Simulation summary

formula; space group; system; theory; result; experiment
ordered Ge0.5Si0.5O2; I4_1md, tetragonal; uniaxial strain ε = +0.5% along [110]; revPBE+D3(BJ); hole mass (harmonic mean over directions) 1.348 m_e; -
LiC; Immm; +0.8% biaxial strain in the (001) plane; PET-OMAD-S+D3(BJ) (machine-learned potential); "energy relative to the unstrained cell 0.566 meV/atom; mean in-plane stress, positive in tension 1.033 GPa"; -
PtLaSb; F-43m, cubic; -; r2SCAN; "density 9.47 g/cm³; energy above competing phases 43 meV/atom; cohesive energy 5.35 eV/atom"; -
Cr3Si-type RhNb3; -; -; r2SCAN; volume 17.1 Å³/atom; volume = 16.73 Å³/atom (diffraction)